HISS+SOC run on SrTiP2O8 (P-3) finished: electron effective mass = 2.13 m₀
DD-RSH-CAM run on KBOF2 (P21/c, #14), v_{F}, reduced coordinates (0.49, 0.65, 0.07), position 4e (remark: further charges may be stable) finished: charge-state transition level (+/0) referenced to the VBM = 8.88 eV, donor ionization energy (+/0) = 3.16 eV, acceptor ionization energy (0/−) = 10.06 eV, charge-state transition level (0/−) under the CBM = 1.99 eV
SevenNet-l3i5 (machine-learned potential) run on ScCoC2 (Amm2, #38) (remark: without LO-TO splitting) finished: ω_max(Γ) = 1326 cm⁻¹
r2SCAN run on Y5Au2Bi (I4/mcm, #140) finished: number of electrons in occupied 4d states per Y atom = 2.1, mean energy of the filled yttrium 4d states measured from the Fermi level = -1.74 eV, number of electrons in occupied 5d states per Au atom = 9.5, mean energy of the filled gold 5d states measured from the Fermi level = -5.09 eV, number of electrons in occupied 6s states per Bi atom = 1.6, mean energy of the filled bismuth 6s states measured from the Fermi level = -11.29 eV
r2SCAN run on SrMgAu4Al2 (R-3m) finished: elastic stiffness C11 = 146 GPa, elastic stiffness C12 = 69.3 GPa, elastic stiffness C13 = 55.2 GPa, elastic stiffness C33 = 85.5 GPa, elastic stiffness C44 = 32.8 GPa, elastic stiffness C14 = -13.4 GPa
r2SCAN with HSE06 band edges run on Ba6SnNb4O18 (R-3m), Sn on Ba's site, site 6c at 0 0 0.09, in the growth that favours it most (remark: further charges may be stable) finished: defect formation energy with E_F halfway between the VBM and CBM = 0.27 eV
r2SCAN run on Rb2UHfO6 (Fm-3m) finished: average QTAIM charge of Rb = 0.83 e, average QTAIM charge of U = 2.99 e, average QTAIM charge of Hf = 2.72 e, average QTAIM charge of O = -1.23 e
r2SCAN run on TiFePd4 (Cmmm, #65) finished: number of electrons in occupied 3d states per Ti atom = 2.7, mean energy of the filled titanium 3d states measured from the Fermi level = -2.57 eV, number of electrons in occupied 3d states per Fe atom = 6.5, mean energy of the filled iron 3d states measured from the Fermi level = -3.20 eV, number of electrons in occupied 4d states per Pd atom = 9.3, mean energy of the filled palladium 4d states measured from the Fermi level = -3.26 eV
SOGGA11 run on TaTiVWS8 (P2/m) finished: near-Fermi-level density of states (DOS, window half-width ≈ 0.4 eV) = 0.558 states/eV per atom, near-E_F spin polarization = 12.70 %, largest local spin magnetic moment μ_spin = 0.921 Bohr magnetons
r2SCAN+rVV10 run on C12H12Br4CuN2 (P-1) finished: energy above the ground-state hull = 237 meV atom⁻¹, cohesive energy = 4.60 eV/atom, theoretical density = 2.49 g/cm³
r2SCAN run on V3Ga2N (P4132, #213) finished: highest phonon frequency ω_max = 612 cm⁻¹, mean phonon frequency = 275 cm⁻¹, Debye temperature from the mean phonon frequency = 528 K, largest frequency gap in the phonon band structure = 198 cm⁻¹, ZPE = 51.2 meV atom⁻¹, specific heat c_v at 298 K = 0.415 J/g·K
r2SCAN+U run on mullite-type BiMn2O5 finished: linear pressure coefficient of E_g = -2.8 meV/GPa, calculated band-gap deformation potential dE_g/d ln V = 0.38 eV, calculated derivative of the smallest direct gap with respect to ln V = 0.43 eV, volume dependence of the magnetic moment, ∂ln m/∂ln V = 0.28, B = 137 GPa [measured: bulk modulus 138 GPa (synchrotron powder XRD in diamond anvil cell)]